{"formula": "hexagonal SnHf₂B", "sg": "P6₃/mmc", "xc": "DFT-r2SCAN", "convex hull distance ΔE_hull [meV atom⁻¹]": 72, "cohesive energy [eV per atom]": 6.18, "electronic DOS g(E_F) [per eV per atom]": 0.25, "unrenormalised electronic heat capacity coefficient [mJ/(mol K²)]": 2.36, "ρ [g/cm3]": 10.84, "formation enthalpy with spin-orbit coupling [eV per atom]": -0.639}
{"formula": "orthorhombic Rh₃Te₂", "sg": "Cmcm", "xc": "DFT-r2SCAN", "convex hull distance ΔE_hull [meV atom⁻¹]": 36, "cohesive energy [eV per atom]": 4.45, "electronic DOS g(E_F) [per eV per atom]": 0.62, "unrenormalised electronic heat capacity coefficient [mJ/(mol K²)]": 7.35, "ρ [g/cm3]": 10.39, "formation enthalpy with spin-orbit coupling [eV per atom]": -0.266}
{"formula": "monoclinic Ba₆PTe₂Br₃", "sg": "C2/m", "xc": "r2SCAN+rVV10", "convex hull distance ΔE_hull [meV atom⁻¹]": 10, "cohesive energy [eV per atom]": 4.16, "electronic DOS g(E_F) [per eV per atom]": 0.37, "unrenormalised electronic heat capacity coefficient [mJ/(mol K²)]": 10.3, "ρ [g/cm3]": 4.90, "formation enthalpy with spin-orbit coupling [eV per atom]": -1.961}
{"formula": "hexagonal Au₇Mg₁₂Ca₂", "sg": "P6̄", "xc": "DFT-r2SCAN", "convex hull distance ΔE_hull [meV atom⁻¹]": 0.0, "cohesive energy [eV per atom]": 2.88, "electronic DOS g(E_F) [per eV per atom]": 0.40, "unrenormalised electronic heat capacity coefficient [mJ/(mol K²)]": 19.9, "ρ [g/cm3]": 6.61, "formation enthalpy with spin-orbit coupling [eV per atom]": -0.580}
{"formula": "PaNpPu2S4", "sg": "P2/m", "xc": "DFT-r2SCAN", "convex hull distance ΔE_hull [meV atom⁻¹]": 0.0, "cohesive energy [eV per atom]": 5.68, "electronic DOS g(E_F) [per eV per atom]": 0.65, "unrenormalised electronic heat capacity coefficient [mJ/(mol K²)]": 12.32, "ρ [g/cm3]": 10.25, "formation enthalpy with spin-orbit coupling [eV per atom]": -2.005}
{"formula": "orthorhombic AlGa₃Sr₂", "sg": "Fmmm", "xc": "DFT-r2SCAN", "convex hull distance ΔE_hull [meV atom⁻¹]": 3, "cohesive energy [eV per atom]": 3.14, "electronic DOS g(E_F) [per eV per atom]": 0.42, "unrenormalised electronic heat capacity coefficient [mJ/(mol K²)]": 5.94, "ρ [g/cm3]": 4.34}
{"formula": "tetragonal Pt₂NiY", "sg": "P4/mmm", "xc": "DFT-r2SCAN", "convex hull distance ΔE_hull [meV atom⁻¹]": 101, "cohesive energy [eV per atom]": 5.84, "electronic DOS g(E_F) [per eV per atom]": 0.70, "unrenormalised electronic heat capacity coefficient [mJ/(mol K²)]": 6.56, "ρ [g/cm3]": 13.71, "formation enthalpy with spin-orbit coupling [eV per atom]": -0.781}
{"formula": "orthorhombic Al₂Zn₂Sr₃", "sg": "Pbcm", "xc": "DFT-r2SCAN", "convex hull distance ΔE_hull [meV atom⁻¹]": 43, "cohesive energy [eV per atom]": 2.43, "electronic DOS g(E_F) [per eV per atom]": 0.37, "unrenormalised electronic heat capacity coefficient [mJ/(mol K²)]": 6.16, "ρ [g/cm3]": 3.77}
{"formula": "Li2MgPb", "sg": "Fm-3m", "xc": "DFT-r2SCAN", "convex hull distance ΔE_hull [meV atom⁻¹]": 34, "cohesive energy [eV per atom]": 2.23, "electronic DOS g(E_F) [per eV per atom]": 0.22, "unrenormalised electronic heat capacity coefficient [mJ/(mol K²)]": 2.04, "ρ [g/cm3]": 5.26, "formation enthalpy with spin-orbit coupling [eV per atom]": -0.321}
{"formula": "orthorhombic PtRh₄V", "sg": "Cmmm", "xc": "DFT-r2SCAN", "convex hull distance ΔE_hull [meV atom⁻¹]": 5, "cohesive energy [eV per atom]": 5.68, "electronic DOS g(E_F) [per eV per atom]": 0.70, "unrenormalised electronic heat capacity coefficient [mJ/(mol K²)]": 9.84, "ρ [g/cm3]": 13.19, "formation enthalpy with spin-orbit coupling [eV per atom]": -0.325}
{"formula": "orthorhombic PtNi", "sg": "Pmc2₁", "measured": "PtNi (P4/mmm): formation enthalpy -19 kJ/mol, or -0.096 eV/atom (298 K, calorimetry); Pt0.5Ni0.5 (alloy, disordered fcc, Fm-3m): Sommerfeld coefficient 12.81 mJ/(mol K²) (polycrystal, disordered, low-temperature specific heat)", "xc": "DFT-r2SCAN", "convex hull distance ΔE_hull [meV atom⁻¹]": 39, "cohesive energy [eV per atom]": 5.26, "electronic DOS g(E_F) [per eV per atom]": 0.99, "unrenormalised electronic heat capacity coefficient [mJ/(mol K²)]": 4.68, "ρ [g/cm3]": 15.96, "formation enthalpy with spin-orbit coupling [eV per atom]": -0.084}
{"formula": "Ta2MoSe4S2", "sg": "P3m1", "xc": "r2SCAN+rVV10", "convex hull distance ΔE_hull [meV atom⁻¹]": 74, "cohesive energy [eV per atom]": 5.30, "electronic DOS g(E_F) [per eV per atom]": 0.28, "unrenormalised electronic heat capacity coefficient [mJ/(mol K²)]": 5.85, "ρ [g/cm3]": 7.20, "formation enthalpy with spin-orbit coupling [eV per atom]": -0.896}